epsilon-ZrH2 in I4/mmm, tetragonal
functional: PET-MAD-S 1.6 (machine-learned potential)
remark: doubtful: it relaxed to a cell whose proportions differ from the given one's by over 8%
V/N: 9.4 Å³ per atom
observed: volume = 9.25 Å³/atom (diffraction)

BeAl2C2 in P-3m1
functional: LDA
V/N: 9.6 Å³ per atom